DFT results

r2SCAN+rVV10 run on Ba4BiP2 (No. 122) finished: magnetic moment = 0.08 Bohr magnetons per atom
r2SCAN+rVV10 run on delta-germanium disulphide (No. 142) finished: ρ = 3.16 g/cc, decomposition energy (negative if stable) = -115 meV atom⁻¹, energy of cohesion = 3.80 eV/atom [experiment: GeS2 (phase not stated): density = 2.94 g/cm³ (287 K), cohesive energy = 3.63 eV per atom (heats of formation)]
HSE run on aluminum orthoarsenate (No. 113) finished: bulk modulus K at the HSE06 level = 241 GPa, elastic shear modulus μ at the HSE06 level = 160 GPa, Young's modulus calculated with HSE06 = 394 GPa [experiment: AlAsO4 (low-quartz type, P3121): bulk modulus = 36 GPa (single crystal, single-crystal X-ray diffraction in diamond-anvil cell)]
r2SCAN+rVV10 run on bilayer HfGeTe4 finished: interfacial normal stiffness = 40.7 GPa/nm, interlayer shear force constant per unit area = 24.7 GPa/nm, interlayer gap between outermost atomic planes = 0.647 angstrom
r2SCAN with HSE06 band edges run on MgZn2Se3 (No. 9), Se self-interstitial (remark: further charges may be stable) finished: trap level E_t − E_v (0/+) = 0.37 eV, trap depth E_c − E_t (0/+) = 2.42 eV, trap level E_t − E_v (2-/0) = 2.78 eV, trap depth E_c − E_t (2-/0) = 0.00 eV
PBEsol+DMFT run on Co4Ni (Immm), +2.4% biaxial strain in the (100) plane finished: largest lasting magnetic moment of any d shell in the paramagnetic regime = 1.020 μ_B, largest instantaneous d-shell moment m_inst = 1.689 μ_B, ratio of the quasiparticle effective mass to the band mass = 2.613
GGA-PBEsol run on Pd8Ag (I4/mmm) (remark: without LO-TO splitting) finished: highest-frequency Γ mode without LO–TO splitting = 201 cm⁻¹
r²SCAN run on KCuO (I4/mmm) finished: hull distance = 0.0 meV atom⁻¹, energy of cohesion = 3.62 eV/atom, ρ = 3.36 g/cc [experiment: KCuO (KAgO type, I-4m2): density = 3.32 g/cm³ (X-ray density)]
r2SCAN + spin-orbit coupling run on Sc(BH4)3 (Fm-3c) finished: r2SCAN gap with SOC = 3.96 eV
PET-OMat-S (machine-learned potential) run on Zr2NbN3 (P-3m1) finished: average volume per atom = 11.7 Å3/atom
r²SCAN run on (10-11) elemental ruthenium surface, top layer Ru, then Ru finished: surface formation energy = 3.16 J/m^2
r2SCAN+U run on monoclinic nickel tungsten oxide finished: bulk/shear modulus ratio = 2.34, v_l = 5.89 km s⁻¹, shear wave velocity = 3.07 km s⁻¹, average sound velocity = 3.44 km s⁻¹, T_D = 464 K, amorphous limit of the lattice thermal conductivity = 1.4 W m-1 K-1
HSE06 + spin-orbit coupling run on vacancy-ordered double perovskite rubidium hexabromotellurate(IV) (No. 225), holes finished: Seebeck coefficient at room temperature and a carrier concentration of 1e+18 cm⁻³ = 689 μV K⁻¹, Seebeck coefficient at room temperature and a carrier concentration of 1e+19 cm⁻³ = 491 μV K⁻¹, Seebeck coefficient at room temperature and a carrier concentration of 1e+20 cm⁻³ = 292 μV K⁻¹, Seebeck coefficient at room temperature and a carrier concentration of 1e+21 cm⁻³ = 90 μV K⁻¹
r²SCAN run on K2NaIrO4 (No. 82) finished: Ir-projected spin moment magnitude from a calculation with spin-orbit coupling = 0.62 μ_B, O-projected spin moment magnitude from a calculation with spin-orbit coupling = 0.20 μ_B, total spin magnetization with SOC = 1.86 μB per formula unit
r2SCAN + spin-orbit coupling run on BaCaMgAs2 (Cmc21) (remark: The undoped crystal's own electrons and holes change the coefficient by 10 μV/K or more up to 10¹⁸ per cm³ at 900 K, and the second set's often at heavier doping and lower temperature too. Those values hang on the gap, and on giving electrons and holes the same relaxation time. r2SCAN usually makes a gap too narrow. HSE06 gives these bands a gap of 1.19 eV) finished: Seebeck coefficient at zero doping and T = 600 K = -157 μV K⁻¹, Seebeck coefficient at zero doping and T = 900 K = -145 μV K⁻¹
HSE run on V3SbO10 (No. 85) finished: calculated band gap = 2.34 eV